Simulation summary

In experiments on CaFeSi2O6 (C2/c), the volume is 11.27 Å³/atom (298 K, diffraction). When hedenbergite (CaFeSi2O6) is calculated with vdW-DF2, the volume per atom is 11.9 A^3/atom. We ran HSE06 hybrid DFT on LiTl2USe4 (space group P2/m, no. 10) and found that its calculated bandgap energy is 1.25 eV. We ran r2SCAN with HSE06 band edges on a Zn vacancy defect in ordered Cd0.5Zn0.5S (space group P-4m2, no. 115) (under the most favorable growth conditions for the defect) (remark: further charges may be stable) and found that its formation energy (charge +4, Fermi level at VBM) is 1.61 eV, its formation energy (charge +3, Fermi level at VBM) is 1.49 eV, its formation energy (charge +2, Fermi level at VBM) is 1.37 eV, its formation energy (charge 0, Fermi level at VBM) is 2.44 eV, its formation energy (charge -1, Fermi level at VBM) is 3.18 eV and its formation energy (charge -2, Fermi level at VBM) is 4.34 eV. When Ni5CuSb2 (space group I4/mmm) is calculated with r2SCAN meta-GGA, the spectral reflectance R(λ) at 450 nm is 44 %, the spectral reflectance R(λ) at 550 nm is 53 %, the spectral reflectance R(λ) at 633 nm is 60 % and the spectral reflectance R(λ) at 650 nm is 61 %. We ran r2SCAN meta-GGA on Pd6AlSb2 (space group P-62m, no. 189) and found that its worst-axis ρ_0λ is 30.1 ×10⁻¹⁶ Ω m². We ran r2SCAN+rVV10 on RbPuGeS3 (space group P21/m) and found that its calculated bandgap energy is 0.59 eV. We ran r2SCAN meta-GGA on NpCo2Ge2 (space group I4/mmm, no. 139) and found that its total magnetic moment per atom is 0.00 μ_B/atom. We ran r2SCAN meta-GGA on La2Mg15Al2 (space group R-3m, no. 166) and found that its ε_2^inter(0.5 eV) is 86, its ε_2^inter(0.75 eV) is 61, its ε_2^inter(1 eV) is 61, its ε_2^inter(1.25 eV) is 60, its ε_2^inter(1.5 eV) is 53 and its ε_2^inter(2 eV) is 23. When ScFeIn5 (space group P4/mmm, no. 123) is calculated with r2SCAN meta-GGA, the compression modulus is 68 GPa. We ran r2SCAN meta-GGA on NaInS2 (space group R-3m, no. 166) and found that its electron polaron coupling constant α is 1.46, its electron polaron binding energy E_p is 55 meV, its e⁻ polaron eff. mass is 0.56 mₑ, its Fröhlich α (holes) is 2.36, its hole-polaron binding energy E_b is 90 meV and its hole effective mass including the polaron correction is 1.7 mₑ. We ran r2SCAN meta-GGA on CaNi9Zn2 (space group P4/mbm, no. 127) and found that its formation energy is -0.12 eV atom⁻¹. When Sr4NBiO (space group I4mm) is calculated with DFT (PBEsol) (remark: doubtful: the gap is so narrow that the bands may be inverted), the electron band mass is 0.08 mₑ.